Calculated properties

Compound & Space group & Case & Method & Remark & Result & measured \\
\hline
triclinic C20H16Cl2N2O4Zn2 & P-1 & - & r2SCAN+rVV10 & - & E_hull 171 meV atom⁻¹; E_coh 5.08 eV per atom; mass density 1.90 g/cm^3 & - \\
TlPF6 & R-3m & - & r²SCAN & - & volume per atom 14.7 Å^3/atom & TlPF6 (Pa-3): volume = 15.64 Å³/atom (diffraction) \\
trigonal As3 Li5 Mg1 Zn1 & P3m1 & - & a fit to the RPA's screening (on r2SCAN's bands) & - & reciprocal screening length 1.15 Å⁻¹ & - \\
HfMo4 & R-3m & - & HSE06 & - & density of states within about 0.2 eV of the Fermi energy 0.368 states/eV per atom; shear modulus (VRH average) 98.84 GPa; Hill Young's modulus EH 260.3 GPa; elastic constant C11 360.0 GPa; elastic constant C12 168.5 GPa; elastic constant C13 189.2 GPa & - \\
HgCdO2(010) [C2/m] deposited on molybdenum diselenide (0001) [P63/mmc] & - & - & r2SCAN+rVV10 & - & ideal work of separation (W_sep) 0.409 J m-2; smallest cross-interface atomic separation 3.03 Å; dipole potential step across the interface 0.148 eV & - \\
monoclinic ordered NbAs0.5P0.5 & Cm & [001] axis strained uniaxially by +3% & SevenNet-0 (machine-learned potential) & - & energy difference ΔE with respect to the unstrained lattice 7.041 meV atom⁻¹; stress along the uniaxial loading direction (positive for tension) 4.341 GPa & - \\
orthorhombic Al1 Fe1 Zr1 & Imma & - & r²SCAN & - & stiffness coefficient c44 95.0 GPa; stiffness coefficient c55 83.9 GPa; stiffness coefficient c66 79.3 GPa & - \\
orthorhombic HgCl2 (mercuric chloride) & Pnma & - & LDA & - & volume per atom 24.4 Å^3/atom & volume = 27.37 Å³/atom (diffraction) \\
hexagonal Ag5 Zn1 & P-6m2 & - & HSE06 & - & E_f -0.01 eV per atom & - \\
tetragonal Ag1 Al1 Ge1 Te4 & I-4 & - & r2SCAN+rVV10 & - & electron DOS effective mass 0.40 m0; effective density of states in the conduction band at 300 K 6.3e+18 cm⁻³; energy separation between the two lowest conduction bands 1.43 eV; hole mass 0.48 m0; mdh* 1.1 m0; 300 K effective density of valence-band states NV 2.8e+19 cm⁻³ & - \\
CuBSeS & Cc & S on B's site & HSE06 & - & donor level (1+/0) above Ev 0.22 eV; donor level (1+/0) below Ec 2.16 eV; acceptor level (0/1-) above Ev 0.62 eV; acceptor level (0/1-) below Ec 1.76 eV; double acceptor level (1-/2-) above Ev 1.78 eV; double acceptor level (1-/2-) below Ec 0.59 eV & - \\
orthorhombic Ge1 La3 Te2 & Immm & - & r2SCAN+rVV10 & - & spectral width of the indefinite-permittivity range 0.00 eV; average interband dielectric loss factor ε″ over the 800–2500 nm band 3.1 & - \\
Pd20Ag3P6 & Fm-3m & - & r²SCAN & metallic, and in good metals electrons carry most of the heat & bulk-to-shear modulus ratio 4.19; vl 4.69 km s⁻¹; transverse sound velocity 2.00 km s⁻¹; average speed of sound 2.26 km s⁻¹; Debye temperature TD 272 K; glass limit of κ_lat 0.79 W m-1 K-1 & - \\
Rb2Nd2PaSe6 & C2/m & - & r2SCAN+rVV10 & 4f levels left out & calculated band-gap energy 0.70 eV & - \\
tetragonal Co1 Fe6 Mn3 Ni6 & I4mm & - & r²SCAN & - & density of states within about 0.4 eV of the Fermi energy 0.661 states/eV per atom; electron spin polarization in an energy window around EF -50.31 %; largest local spin magnetic moment μ_spin 3.607 Bohr magnetons; formation energy referenced to the P4mm phases of Mn2Fe3Ni3 and Co2Fe3Ni3 -7.354 meV atom⁻¹ & - \\
monoclinic Al1 Cu2 Ga1 S2 Se2(11-1) surface & C2 & top layer Cu, then Se, from the bulk band edges & r²SCAN & - & surface ionization potential 5.07 eV & - \\